Computed values

Crystal, Space group, System, measured, Theory, Remark, Result
SmCoC₂, Amm2, -, -, r²SCAN, -, maximum ρλ over the transport axes 36.7 ×10⁻¹⁶ Ω m²
weberite-type La3TaO7, Cmcm, "(110) surface, ending in half a plane of O over 3 O, from the bulk band edges", -, r²SCAN, -, conduction band minimum below the vacuum level 2.44 eV
InMoO₄, Cmmm, "(111) surface plane, terminated by O over O and InMo", -, r2SCAN+U, -, m_loc of the uppermost Mo sites 0.45 μB
Pd8Ge2Si, C2/m, (11-1) surface, -, r²SCAN, -, γ_surf 1.47 J m⁻²
Ca₂WInO₆, Fm-3m, -, -, r²SCAN, -, V/N 13.1 Å³ per atom
CsHoCdTe₃, Cmcm, Mg-for-Ho substitution (MgHo), -, r2SCAN+rVV10 with HSE06 band edges, further charges may be stable; 4f levels left out, ε(0/1-) − E_v 0.39 eV; E_c − ε(0/1-) 1.81 eV
Mg₄Se₇O, R3, -, -, GGA-PBEsol, doubtful, mean clamped-ion dielectric constant 8.602; isotropically averaged refractive index n(λ → ∞) 2.933
YCu₂/AlP(001) Schottky contact, -, -, -, r2SCAN with HSE06 band edges, this method failed its lab check, electron barrier height 0.07 eV; hole barrier height 2.19 eV
Ca₂GaIrO₆, P2₁/c, -, -, r²SCAN, -, magnitude of m_s(Ir) with SOC 0.68 μB
Li₃ZrV₂Se₆, C2/m, -, -, r2SCAN shifted to the HSE06 gap, -, calculated absorption onset relative to the band gap 0.11 eV; absorption threshold for vertical transitions at α = 10 μm⁻¹ 1.38 eV; α at 589 nm (direct transitions only) 0.47 per μm; η_max of an ideal 0.5 μm thick solar cell (direct transitions only) 26.4 %
"P63/mmc MoSe2(0001) on P-3m1 BaMg2As2(0001), fit 2", -, -, -, r2SCAN+rVV10, -, work per unit area to separate the interface into two free surfaces 0.433 J m⁻²; shortest interatomic distance across the interface 2.85 Å; interface dipole 0.223 eV
Y₂Rh₂In, Immm, -, -, PET-OMat-S (machine-learned potential), -, V/N 21.6 Å³ per atom
TaZnGa2, P4/mmm, -, -, r²SCAN, -, reflection dip wavelength λ_dip 460 nm; reflectance at the local minimum of the reflection spectrum 42 %
ordered Mg₀.₂Cd₀.₈Te, I-4m2, -3% biaxial strain in the (001) plane, -, HSE, -, lowest zone-centre optic mode frequency (negative when imaginary) 29.01 1/cm
Sc2In, P63/mmc, -, -, r²SCAN, -, plasma energy 2.46 eV; root-mean-square Fermi velocity 2.46 ×10⁵ m/s; figure of merit ρ_0λ 21.9 ×10⁻¹⁶ Ω m²; smallest principal plasma frequency 2.23 eV; largest principal value of ω_p 2.85 eV; ρ × λ (best axis) 16.2 ×10⁻¹⁶ Ω m²
C₄H₈I₄Sn, P-42₁c, at 1.5 GPa, "C4H8I4Sn (P-421c) at ambient pressure: a = 9.402, c = 7.405 Å (298 K, diffraction)", r2SCAN+D3(BJ), -, unit-cell parameter a 9.005 Å; c 7.080 Å; theoretical density 3.947 g/cc; average nearest-neighbor distance ⟨d_NN⟩ 1.397 Å; shortest bond length from H to its first coordination sphere 1.085 Å; longest center-to-vertex distance in the H coordination polyhedron 1.085 Å
Cu₂GeO₃, Imm2, -, -, GGA-PBEsol, -, formation energy -0.87 eV atom⁻¹
TiMnPd₆, P4/mmm, -, -, r²SCAN, -, V/N 14.9 Å³ per atom
NaSr2CmTi4O12, P-42m, -, -, r²SCAN, -, V/N 11.6 Å³ per atom
Mo₂WB₆, R-3m, -, -, GGA-PBEsol, without LO-TO splitting, highest Γ-point phonon frequency 899 1/cm
Th₆IrCl₁₅, Im-3m, -, -, r2SCAN+rVV10 shifted to the HSE06 gap, -, α at 589 nm (direct transitions only) 12 per μm; η_max of an ideal 0.5 μm thick solar cell (direct transitions only) 22.4 %
BaPtSn₂Si, I4mm, -, -, HSE, -, bulk modulus B 77 GPa
Mg₂SnSiN₄, I-42m, -, -, r²SCAN, signs depend on the cell's orientation, e14 coefficient -0.71 C m⁻²; e36 coefficient -0.52 C m⁻²
Hf2MnFe, P4/mmm, -, -, r²SCAN, -, volume-normalised absorption cross-section of a small spherical particle in water over 400–700 nm 16 μm²/μm³; volume-normalised absorption cross-section of a small spherical particle in water over 700–1350 nm 8.8 μm²/μm³
RbCr₂HfO₈, C2/m, -, -, r2SCAN+U, -, Rb 4p PDOS per atom integrated over occupied states 6.0; centre of gravity of the occupied Rb 4p states with respect to the Fermi energy -10.51 eV; Cr 3d PDOS per atom integrated over occupied states 3.9; centre of gravity of the occupied Cr 3d states with respect to the Fermi energy -5.76 eV; Hf 5d PDOS per atom integrated over occupied states 1.7; centre of gravity of the occupied Hf 5d states with respect to the Fermi energy -5.50 eV
Sr2HfVO6, C2/m, -, -, r2SCAN+U shifted to the HSE06 gap, -, calculated absorption onset relative to the band gap 0.14 eV; absorption threshold for vertical transitions at α = 10 μm⁻¹ 4.32 eV; α at 589 nm (direct transitions only) 0.00 per μm; η_max of an ideal 0.5 μm thick solar cell (direct transitions only) 8.3 %
CuAg₂Sn₄, C2/m, -, -, optB88-vdW, -, calculated band gap 0.00 eV
Cu2CdGeTe2S2, C2, holes, -, r2SCAN with spin–orbit coupling, "The undoped crystal's own electrons and holes change the coefficient by 10 μV/K or more up to 10¹⁸ per cm³ at 600 K and up to 10¹⁹ at 900 K, and the second set's often at heavier doping and lower temperature too. Those values, of which some even have their sign reversed, hang on the gap, and on giving electrons and holes the same relaxation time. r2SCAN usually makes a gap too narrow. HSE06 gives these bands a gap of 0.97 eV", "(PF/τ)_max (300 K, abs(S) ≥ 100 μV/K) 7.3 ×10¹⁰ W/(m K² s)"
SrAl2O4, P21, -1% biaxial strain in the (010) plane, "unstrained SrAl2O4 (P21): refractive index = 1.663 (at 589 nm, greatest principal value)", revM11, -, photon energy at which the absorption coefficient reaches 10 μm⁻¹ 12.47 eV; reflectivity at 589 nm 3.568 %; n(589 nm) 1.466; k (589 nm) 0.000; n(193 nm) 1.512; k (193 nm) 0.000
Mn2ZrS4, P4122, -, -, r²SCAN, -, E_hull 21 meV per atom; atomisation energy per atom 4.81 eV atom⁻¹; theoretical density 3.73 g/cc
Sc₅HfPd₄, P4/mmm, -, -, r²SCAN, -, shortest Sc–Pd bond length 2.83 Å; shortest Sc–Hf bond length 3.18 Å
La₂AlSi₂, P4/mbm, -, -, r²SCAN, -, V/N 23.7 Å³ per atom